1. half-Heusler GdNiSb: r²SCAN shear modulus 57 GPa, Young's modulus 143 GPa
2. Ta₃W₅ReRu (space group P4mm): r²SCAN mean absorption of a small sphere in water from 700 to 1350 nm 3.3 μm² per μm³, mean absorption of a small sphere in water from 400 to 700 nm 10.8 μm² per μm³
3. B2 VMn: PBEsol (remark: without LO-TO splitting) highest zone-center phonon frequency 258 cm⁻¹
4. Pb2(BO3)F (space group P3m1): PBEsol volume 17 Å³ per atom [experiment: Pb2(BO3)F (P63/m): volume 15.75 Å³/atom (296 K, diffraction)]